Calculated properties

InVNAs in R3m was studied in LAK (remark: doubtful), where its calculated electronic band gap equals 0.00 eV.
Within DFT (r2SCAN), NaPt3O4 in Pm-3n is found to have a volumetric mass density of 12.05 g/cm^3, a ΔE vs. competing phases of -26 meV atom⁻¹, a cohesive energy (E_coh) of 4.60 eV/atom and a DOS(E_F) of 0.13 per eV per atom.
Within DFT (r2SCAN), Nb2RuIrGe2 in Pmc21 is found to have a volumetric mass density of 11.13 g/cm^3, a cohesive energy (E_coh) of 6.20 eV/atom and a DOS(E_F) of 0.72 per eV per atom.
Within DFT (r2SCAN), CaPtF4 in I4/mcm is found to have a volumetric mass density of 6.29 g/cm^3, a ΔE vs. competing phases of 97 meV atom⁻¹ and a cohesive energy (E_coh) of 4.57 eV/atom.
ZrGeTe in P4/nmm was studied in r2SCAN+D4, where its E_f equals -0.91 eV/atom.
Within DFT (r2SCAN), NbSe2Cl2 in C2/m is found to have a m_h* along the heaviest direction of 6.04 mₑ, a vertical energy spacing from the valence band edge to the next band below of 1.17 eV, a minimum energy separation to the next conduction band for states near the CBM of 1.03 eV, a minimum VB1–VB2 splitting over states near the VBM of 0.96 eV and an average in-plane hole effective mass (r2SCAN) of 2.55 mₑ.
Within DFT (PBEsol), BInN2 in I-42d is found to have a stiffness matrix element C33 of 247.6 GPa, a stiffness matrix element C44 of 173.4 GPa, a ν_H of 0.271, a v_L (polycrystal) of 7.675 km s⁻¹, a polycrystalline shear wave velocity of 4.300 km s⁻¹ and a Θ_D (elastic) of 671.4 K.
NaAsTeO6 in P312 was studied in r2SCAN+rVV10, where its magnetic moment per atom equals 0.00 Bohr magnetons per atom.
GaAlPSb in P3m1 was studied in HSE06@PBE, where its calculated electronic band gap equals 0.84 eV.
CaPd2Sn in Fm-3m was studied in DFT (PBEsol), where its volumetric mass density equals 8.35 g/cm^3 and its DOS(E_F) equals 0.46 per eV per atom.
half-Heusler lithium zinc phosphide was studied in PET-OMat-S (machine-learned potential), where its average lattice thermal conductivity at 300 K equals 7.478 W/m-K and its directionally averaged lattice thermal conductivity at 300 K without isotope scattering equals 7.662 W/m-K.
HfZrFe4 in F-43m was studied in DFT (r2SCAN), where its magnetic moment per atom equals 1.21 Bohr magnetons per atom.
Within the study of a defect (r2SCAN, against HSE06's band edges), Te on I's site in PbInI3 in Cmcm is found to have a ΔH_f of the defect at E_F = E_VBM + E_g/2 in its most favorable growth limit of 0.68 eV, a photon energy at the acceptor emission maximum of 0.78 eV and a classical capture barrier of 0.19 eV.
A sheet of MoSSe in C2/m (2 layers) was studied in r2SCAN+rVV10, where its calculated minimum direct band gap equals 1.598 eV.
anti-PbO-type cobalt(II) selenide (double counting: fixed, kelvin: 600) was studied in PBEsol+DMFT at 600 K with a fixed double counting, where its relative DMFT spectral weight of the magnetic ions at the poorer gap edge (taken as 0 for no gap or a gap set by a wide band) equals 0.0 %.
Within WC, TiMoC in R3m (remark: doubtful: it includes the strain energy of another functional's geometry) is found to have an E_f of -0.46 eV/atom.
Within r2SCAN+rVV10, Gd2CBr in P63/mmc is found to have a maximum atomic magnetic moment μ_max of 7.04 μ_B, a volume magnetization μ_0M of 2.02 T, a Fermi-level spin polarization magnitude of 29 % and a FM stabilisation energy against the most favourable competing order of 11 meV per magnetic atom.
Within r2SCAN+U+rVV10, cobalt sesquioxide in C2/m is found to have a volumetric mass density of 5.78 g/cm^3 and a ΔE vs. competing phases of 116 meV atom⁻¹. When Co2O3 (phase not stated) is measured, the density is 5.18 g/cm³ (given as specific gravity).
TaSnTe4 in P2/m was studied in rev-vdW-DF2, where its E_f equals -0.26 eV/atom.
NiTi2S4 in Fd-3m was studied in PBEsol, at 300 K with vibrations, where its mean atomic volume at T = 300 K from the PBEsol functional with lattice vibrations equals 16.74 Å^3/atom.
Within DFT (PBE), vanadium arsenide in P63/mmc is found to have an E_f of -0.46 eV/atom.
Fe3CrO6 in Cm was studied in r2SCAN+U, where its energy lowering from the most stable collinear to a non-collinear spin structure equals 9.3 meV per magnetic atom, its energy lowering due to spin noncollinearity with the structure frozen equals 7.0 meV per magnetic atom, its noncoplanar energy gain ΔE vs. the lowest collinear or coplanar spin arrangement equals 0.0 meV per magnetic atom, its energy gain ΔE of the lowest spin order identified, collinear or noncollinear, vs. the candidate's own order equals 9.3 meV per magnetic atom, its angle between the nearest non-collinear spins equals 87 degrees and its net magnetisation per magnetic atom with non-collinear spins allowed equals 0.38 μ_B.
Within AM05, the (11-20) surface of Mg4CdSe5 in R3m (4.3 Å film) is found to have a calculated minimum direct band gap of 3.054 eV.
GaSi3P in Pmn21 was studied in DFT (r2SCAN), where its magnetic moment per atom equals 0.00 Bohr magnetons per atom.
SrGaGeH in P3m1 (biaxial ε_∥ = +0.5%, (0001) plane) was studied in DFT (PBEsol), where its stiffness matrix element C33 equals 64.13 GPa, its stiffness matrix element C44 equals 42.10 GPa, its E_strain equals 0.376 meV atom⁻¹, its mean in-plane stress (negative in compression) equals 0.752 GPa, its ν_H equals 0.174 and its v_L (polycrystal) equals 4.556 km s⁻¹.
silver tetrachloroaurate in C2/c was studied in DFT (PBE), where its volumetric mass density equals 4.13 g/cm^3, its ΔE vs. competing phases equals -46 meV atom⁻¹ and its cohesive energy (E_coh) equals 2.31 eV/atom.
Within a learned potential, quasi-harmonic to first order, on a structure that the potential relaxed and DFT didn't, Nb5GaSb2 in I4/mcm is found to have an orientationally averaged coefficient of linear thermal expansion α at 300 K from a machine-learned interatomic potential of 8.0 ppm/K, an average coefficient of linear thermal expansion between 300 and 1000 K from a machine-learned interatomic potential of 8.4 ppm/K, an average Grüneisen parameter at 300 K from a machine-learning potential of 1.92, a MLIP-predicted isochoric thermal pressure coefficient at 300 K of 4.14 MPa/K, an α_a(300 K) from a machine-learned interatomic potential of 6.4 ppm/K and a MLIP-predicted axial thermal expansion coefficient α_b at 300 K of 6.4 ppm/K.
Within DFT (PBEsol), vulcanite CuTe in Pmmn is found to have a logarithmically averaged phonon energy ħω_log of 6.7 meV, a defect-free London length λ_L of 46 nm, a ξ_clean of 1151 nm, a superconducting gap variation over the Fermi surface of 232 % and a product λ⟨ω²⟩ of EPC constant and mean square phonon frequency of 45 meV².
La2CCl2 in P-3m1 was studied in DFT (PBE), where its magnetic moment per atom equals 0.00 Bohr magnetons per atom.
RuWMo2 in Fm-3m was studied in PET-OMAD-S (machine-learned potential), where its lowest optical phonon frequency at Γ (imaginary shown as negative) equals 66.53 1/cm.
Within r2SCAN+U, manganese dioxide in I41/amd is found to have a maximum atomic magnetic moment μ_max of 2.54 μ_B, a volume magnetization μ_0M of 0.00 T and a FM stabilisation energy against the most favourable competing order of -27 meV per magnetic atom. In experiments on MnO2 (P42/mnm), the ordered moment is 2.34 μB (for Mn).
Within PET-OMAD-S+D3(BJ) (machine-learned potential), Be2C in Fm-3m is found to have an average volume per atom of 6.5 Å^3/atom. Measurements on it find a volume of 6.77 Å³/atom (diffraction).